Calculated properties

| Compound | Space group | Case | Functional | Remark | Result | measured |
|---|---|---|---|---|---|---|
| LiBa3SbO6 | R-3c, #167 | - | r2SCAN meta-GGA | - | rms vibrational amplitude of oxygen in the c direction at 298 K 0.116 angstrom; square root of the mean-square displacement (MSD) of O along an axis normal to c at 298 K 0.106 angstrom | - |
| delafossite LaCuO2 | R-3m | +1.2% biaxial strain in the (0001) plane | HSE06 hybrid DFT | - | a 3.881 angstrom; c 16.89 angstrom; mass density 5.301 g/cm³; nearest-neighbor distance averaged over all atoms 1.969 angstrom; smallest first-neighbour distance of lanthanum 2.457 angstrom; first-shell La bond distance (max.) 2.457 angstrom | unstrained LaCuO2 (delafossite, R-3m): a = 3.833, c = 17.092 Å |
| BaHgSe2 | Pmc21 | - | r²SCAN+rVV10 | - | computed energy band gap 1.16 eV | band gap 1.56 eV (optical diffuse reflectance spectroscopy) |
| tritin tetroxide | Pbam, #55 | mobile holes (h⁺) | r²SCAN with spin–orbit coupling | The undoped crystal's own electrons and holes change the coefficient by 10 μV/K or more up to 10¹⁸ per cm³ at 900 K, and the second set's often at heavier doping and lower temperature too. Those values hang on the gap, and on giving electrons and holes the same relaxation time. r2SCAN usually makes a gap too narrow. HSE06 gives these bands a gap of 1.77 eV | S at carrier concentration 1e+18 cm⁻³ and T = 600 K 636 μV/K; S at carrier concentration 1e+19 cm⁻³ and T = 600 K 438 μV/K; S at carrier concentration 1e+20 cm⁻³ and T = 600 K 245 μV/K; S at carrier concentration 1e+21 cm⁻³ and T = 600 K 82 μV/K | - |
| Pb3SnSe3Te | R3m, #160 | under biaxial strain of -3% in the (0001) plane | DFT (PBEsol) | without LO-TO splitting | highest-frequency Γ mode without LO–TO splitting 157 1/cm | - |
| CaCoGeO4 | Pnma, #62 | - | r²SCAN+U | - | m(Co) 2.64 μB | - |
| double perovskite Ba2MgTeO6 | - | electrons as charge carriers | HSE06 with spin–orbit coupling | - | max. power factor/τ (T = 300 K) 2.5 ×10¹⁰ W/(m K² s); max. power factor/τ (T = 600 K) 6.8 ×10¹⁰ W/(m K² s); max. power factor/τ (T = 900 K) 12 ×10¹⁰ W/(m K² s) | - |
| K3Ce2ErS6 | C2/m | - | r²SCAN+rVV10 | - | electron m* at 2° relative to the a–b plane normal 1.2 m0; electron effective mass along a direction 2° from [100] 1.6 m0; electron mass parallel to the b-axis 1.7 m0 | - |
| ThP2 | Pnma, #62 | (102) surface, terminated by a half layer of P over P | r2SCAN meta-GGA | - | workfunction 4.77 eV | - |
| Li4Mo3CrSi4B4P16 | R3m | - | HSE06 hybrid DFT | - | ΔH_f -0.39 eV/atom | - |
| P2Te2O9 | Cc | - | r2SCAN meta-GGA | - | O 2p electron count per atom (filled states) 4.9; oxygen 2p band centre (filled states only, valence band top at zero) -3.17 eV | - |
| BaZr0.238Sn0.762O3 | Pm-3m, #221 | configurationally random alloy | r2SCAN meta-GGA | - | ΔH_f -2.74 eV/atom | - |
| Zr2TcIr | Fm-3m, #225 | - | r2SCAN meta-GGA | - | computed band gap in the presence of spin-orbit coupling 0.00 eV | - |
| LiFeSi2O6 pyroxene | P2_1/c, #14 | - | r²SCAN+U | - | mean atoms-in-molecules (AIM) charge on Li 0.92 e; mean atoms-in-molecules (AIM) charge on Fe 2.00 e; mean atoms-in-molecules (AIM) charge on Si 3.34 e; mean atoms-in-molecules (AIM) charge on O -1.60 e | - |
| MnFeSi2 | Fm-3m, #225 | - | r²SCAN+DMFT at 600 K with a fixed double counting, paramagnetic, from the conductivity under 0.5 eV | - | DMFT plasma frequency from the optical conductivity below 0.5 eV 5.01 eV | - |
| Sr2Ca3P4 | P2_1/c, #14 | - | r2SCAN meta-GGA | - | energy above hull (E_hull) 0.0 meV/atom; cohesive energy (E_coh) 3.92 eV/atom; mass density 3.10 g/cm³ | - |
| AgHfSi2O7 | C2, #5 | T = 300 K | r2SCAN meta-GGA | - | κ_ph ∥ a 2.2 W/m-K; lattice thermal conductivity along [010] 2.0 W/m-K; lattice part of the thermal conductivity along c 2.4 W/m-K | - |
| Sr3MgZn3 | Cmcm | - | r2SCAN meta-GGA | metallic, and in good metals electrons carry most of the heat | bulk modulus divided by modulus of rigidity 2.60; longitudinal wave speed c_L 3.33 km s⁻¹; transverse wave speed c_T 1.68 km s⁻¹; mean sound speed 1.88 km s⁻¹; θ_Debye 181 K; κ_L,min 0.39 W/m-K | - |
| ErSbO4 | P-1, #2 | - | r2SCAN meta-GGA | - | mass density 7.98 g/cm³; E_compound − E_competing phases -89 meV/atom | - |
| Ti5Si4 | Pnma, #62 | - | r2SCAN meta-GGA | metallic, and in good metals electrons carry most of the heat | bulk modulus divided by modulus of rigidity 1.48; longitudinal wave speed c_L 8.14 km s⁻¹; transverse wave speed c_T 4.86 km s⁻¹; mean sound speed 5.37 km s⁻¹; θ_Debye 648 K; κ_L,min 1.6 W/m-K | - |
| Ba4Fe3Se10 | P2_1/c, #14 | - | r²SCAN+rVV10 | - | E(VB) − E(VB−1) in the spin channel of the valence-band maximum 0.00 eV | - |
| LiBaMnO3 | Cmcm, #63 | T = 300 K | r²SCAN+U | - | size of cubic forces relative to harmonic forces in per cent for classical thermal motion 18; 100 × τ_4ph⁻¹/τ_total⁻¹ for heat-carrying modes 14; coherences' conductivity κ_C as a percentage of total lattice thermal conductivity 14 | - |
| Y3MnFe8 | R3m, #160 | - | r2SCAN meta-GGA | - | Drude plasma energy ħΩ_p 2.70 eV; √⟨v_F²⟩ 2.01 ×10⁵ m/s; resistivity–mean free path product (ρλ) 19.3 ×10⁻¹⁶ Ω m²; minimum plasma frequency 2.46 eV; max. plasma freq. 2.81 eV; product of resistivity and electron mean free path along the most favourable axis 18.8 ×10⁻¹⁶ Ω m² | - |
| tetragonal AlInP2(112) [zincblende (110)] with a cubic AlAs(110) overlayer, lattice match 4 | - | - | r²SCAN+rVV10 with HSE06 band edges | this method missed its lab check | valence band offset of AlAs with respect to AlInP2 0.09 eV; conduction band offset of AlAs with respect to AlInP2 -0.12 eV | - |
| In3Al2P5 | I-4m2 | +1% biaxial strain in the (001) plane | r2SCAN meta-GGA | - | lowest Γ-point phonon frequency excluding acoustic modes (imaginary reported as negative) 59.73 1/cm; average high-frequency dielectric constant 8.647; direction-averaged n(0) 2.941 | - |
| low-temperature monoclinic barium bismuthate | P2_1/c, #14 | - | r2SCAN meta-GGA | - | O 2p electron count per atom (filled states) 5.1; oxygen 2p band centre (filled states only, valence band top at zero) -2.83 eV | - |
| TiSeHBr | R3m, #160 | - | PBEsol+DMFT | - | largest long-lived d-shell local moment in the paramagnetic state 0.019 μB; max. d-shell μ_inst 1.517 μB | - |
| Ba6IrO | P-31m, #162 | - | SevenNet-l3i5 (machine-learned potential) | - | lowest Γ-point phonon frequency excluding acoustic modes (imaginary reported as negative) 10.20 1/cm | - |
| BaAl2O(BO3)2 | R32, #155 | O_i center | r²SCAN with HSE06 band edges | - | unpaired electron count at charge +1 1; unpaired electron count at charge 0 0.00; unpaired electron count at charge -1 1; unpaired electron count at charge -2 0.00 | - |
| KAg2AmTe4 | I4mm | - | r²SCAN+rVV10 | - | magnitude of the spin contribution to the americium magnetic moment in the presence of SOC 6.31 μB; total spin magnetic moment with spin-orbit coupling 6.40 μB per formula unit | - |
| Na3Y3MnS8 | R-3m | - | r²SCAN shifted to the HSE06 gap | - | long-wavelength limit of the optical refractive index n_∞ 2.44; ε_inf 5.94; refractive index n (λ = 589 nm) 2.54; Δn(λ → ∞) 0.228; optical anisotropy Δn (589 nm) 0.387; direct-transition absorption onset at α = 1 × 10⁴ cm⁻¹ 1.62 eV | - |
| Cs2Pb2(CO3)3 | I213 | - | r2SCAN meta-GGA | - | computed minimum direct band gap 3.96 eV; computed band gap in the presence of spin-orbit coupling 3.64 eV | - |